DFT results

r²SCAN run on NbMnP [Pnma] finished: rms displacement at 298 K (Nb, a) = 0.057 Å, rms displacement at 298 K (Nb, b) = 0.063 Å, rms displacement at 298 K (Nb, c) = 0.058 Å, rms displacement at 298 K (Mn, a) = 0.059 Å, rms displacement at 298 K (Mn, b) = 0.066 Å, rms displacement at 298 K (Mn, c) = 0.058 Å
GGA-PBEsol run on Cs2H2S [C2/c] finished: volume = 26 Å³/atom
r²SCAN run on Pt₂Si [I4/mmm] finished: volume = 15 Å³/atom [experiment: volume = 15.49 Å³/atom (diffraction)]
r2SCAN with HSE06 band edges run on ZnRh₂Se₄ [Fd3̄m], Hᵢ, in the growth that favours it most (remark: further charges may be stable) finished: formation energy with Fermi level in mid gap = 1.71 eV